First-principles data

Crystal, Symmetry, Case, Method, Remark, Result, measured
Pt3PdSi2, Cm, -, PET-OMat-S (machine-learned potential), doubtful, lowest zone-center optical phonon frequency (negative if imaginary) 93.53 cm-1, -
MgAs4, P21/c, -, r2SCAN, -, 44 component of the elastic stiffness tensor in Voigt notation 38.5 GPa; 55 component of the elastic stiffness tensor in Voigt notation 26.9 GPa; 66 component of the elastic stiffness tensor in Voigt notation 39.8 GPa; 15 component of the elastic stiffness tensor in Voigt notation -4.4 GPa; 25 component of the elastic stiffness tensor in Voigt notation 1.7 GPa; 35 component of the elastic stiffness tensor in Voigt notation -8.5 GPa, -
orthorhombic LaTaO4, -, under biaxial strain of +3% in the (100) plane, r2SCAN, -, lowest zone-center optical phonon frequency (negative if imaginary) 64.94 cm-1, -
Cd4SSe2Te, Amm2, -, LC-ωPBE, -, theoretical minimum direct energy gap 5.618 eV, -
NiPd3Si4, P21/m, -, r2SCAN, -, electric field gradient Vzz at Ni -1.58 ×10²¹ V/m²; EFG asymmetry (Ni) 0.04; magnitude of the Ni quadrupole coupling constant 6.20 MHz; highest pure quadrupole resonance frequency of nickel 3.10 MHz, -
Bi4Te3S3, R3m, electrons in the conduction band, HSE06 + SOC, -, Seebeck coefficient α for a doping density of 1e+20/cm³ at 600 K -77 μV/K, -
K2CuTe2, C2/m, -, r2SCAN+rVV10, -, intraband plasma frequency 2.23 eV; Fermi-surface rms average of vF 4.78 ×10⁵ m/s; resistivity–mean free path product (ρλ) 49.0 ×10⁻¹⁶ Ω m²; smallest principal plasma frequency 0.18 eV; maximum Drude plasma frequency 3.79 eV; ρλ along the most favorable axis 17.0 ×10⁻¹⁶ Ω m², -
K2ZnSn2Se6, P4/ncc, -, r2SCANh, -, theoretical minimum vertical gap between the valence and conduction bands 2.63 eV, -
SnPbTe2, P-6m2, 2 + 2 superlattice, HSE06, -, theoretical band gap 0.00 eV, -
Be2Mg2Se3Te, R3m, -2% [1-100] uniaxial strain, r2SCAN, -, V/N 22.9 Å³ per atom, -
double perovskite Ba2NiMoO6, Fm-3m, -, r2SCAN+U, -, Néel temperature TN 37 K; magnetic ordering temperature in the mean-field approximation 51 K; paramagnetic Curie temperature θp -60 K; total magnon bandwidth W_mag 14 meV; max. magnon speed 10 km s⁻¹, "Néel temperature 64.3 K (for Ni, of the Ni moments, by neutron diffraction, on a powder)"
MnPt2Au, P4/mmm, -, r2SCAN + SOC, -, orbital moment μL of Au for spins parallel to the c axis 0.017 Bohr magnetons; Au orbital magnetic moment (spin quantization axis along a) 0.016 Bohr magnetons, -
Nb4Ni3Pt, Fmm2, -, SG4, doubtful: it includes the strain energy of another functional's geometry, enthalpy of mixing ΔH_mix from the Pmma end members NbPt and NbNi 20.36 meV per atom, -
La2ZnS4, P21/m, -, r2SCAN shifted to the HSE06 gap, -, theoretical onset energy in excess of the band gap Eg 1.36 eV; direct-transition absorption onset at α = 10 × 10⁴ cm⁻¹ 3.35 eV; direct absorption coefficient at 589 nm 0.046 per μm; ideal solar cell efficiency for a 0.5 μm thick absorber with direct absorption only 5.1 %, -
CrCo2Ge, P4/mmm, under 6 GPa pressure, MS-B86bl, -, density of states within about 0.2 eV of the Fermi energy 0.337 states/eV per atom; average Fermi velocity 3.329 10⁵ m/s; spin polarisation in the vicinity of the Fermi level 95.15 %; largest on-site spin moment 2.150 Bohr magnetons, -
TiBiAl2O6, R3, -, PBEsol, -, density of states within about 0.4 eV of the Fermi energy 0.377 states/eV per atom; spin polarisation in the vicinity of the Fermi level 92.60 %; largest on-site spin moment 0.705 Bohr magnetons, -